Crystal & Symmetry & System & Theory & Remark & Result & experiment \\
\hline
rock-salt LiCl & - & Schottky vacancy pair & RPA+ on r²SCAN's orbitals & - & ΔE_f in the infinite-separation limit with full formal charges 1.52 eV & - \\
LaSc2Zn & P4/mmm & - & r2SCAN & - & real permittivity ε′ at 633 nm -1.6; imaginary part of the dielectric constant at a wavelength of 633 nm 20 & - \\
Y3ScO6 & Cmc21 & O interstitial (O_i) & r²SCAN with HSE06 band edges & - & (−/2−) level relative to the valence band maximum 1.92 eV; (−/2−) level's depth below the conduction band minimum 3.47 eV & - \\
film of hexagonal Nb5N6(0001) on delafossite PtCoO2(0001) & - & - & r²SCAN+rVV10 & - & separation work 4.39 J/m^2; shortest nearest-neighbor distance across the interface 1.99 angstrom; contact potential difference Φ(Nb5N6) − Φ(PtCoO2) -4.34 eV & - \\
calcite-type InBO3 & R-3c & - & HSE06 & - & volume 10.5 Å3/atom & volume = 10.36 Å³/atom (296 K, diffraction) \\
PdB2O4 & C2/c & - & PBEsol & - & enthalpy of formation -1.73 eV per atom & - \\
Pcca BiGaO3(010) on C2/c SnNb2O6(100) & - & - & r²SCAN+rVV10 with HSE06 band edges & - & band offset VBM(BiGaO3) − VBM(SnNb2O6) -0.99 eV; band offset CBM(BiGaO3) − CBM(SnNb2O6) -0.53 eV & - \\
Ga8P4As3Sb & P3m1 & - & HISS+SOC & - & calculated VBM–CBM gap 0.48 eV & - \\
Cu3In2GaSe6 & C2 & Mg-on-Ga substitution (MgGa) & HSE06 & - & (0/−) level relative to the valence band maximum 0.04 eV; (0/−) level's depth below the conduction band minimum 0.91 eV & - \\
Ba3Lu4O9 & R32 & - & MS0 & - & calculated VBM–CBM gap 3.74 eV & Ba3Lu4O9 (R3): band gap = 5.64 eV (powder, diffuse reflectance) \\
Li4RuH6 & R-3c & neutral Li vacancy (VLi) (6-fold site), 44 atoms per supercell & r2SCAN & doubtful & maximum change in position of a host atom 0.167 angstrom & - \\
ReMoS2SeTe & P3m1 & 1/1 superlattice & rev-vdW-DF2 & - & enthalpy of formation -0.47 eV per atom & - \\
Cs2PbICl3 & I4mm & - & r²SCAN+rVV10 & - & minimum lead–chlorine bond distance d_min 2.80 angstrom; minimum lead–iodine bond distance d_min 3.25 angstrom; minimum cesium–chlorine bond distance d_min 3.54 angstrom & - \\
RbLiCuF6 & Imma & - & HSE06 & - & maximum absolute local magnetic moment on Cu (atomic-sphere integration) 0.80 μ_B & - \\
EuGe2I6 & C2/m & - & r²SCAN+rVV10 shifted to the HSE06 gap & - & refractive index n for 589 nm light polarised at 35° to the c axis 2.32; refractive index n at 47° from [100] (λ = 589 nm) 2.42; index of refraction for b-polarized light (589 nm) 2.47 & - \\
SnVO4 & I41md & - & r²SCAN+U & - & energy above hull (E_hull) 40 meV atom⁻¹; mass density 5.90 g cm⁻³; formation energy with SOC -2.172 eV per atom & - \\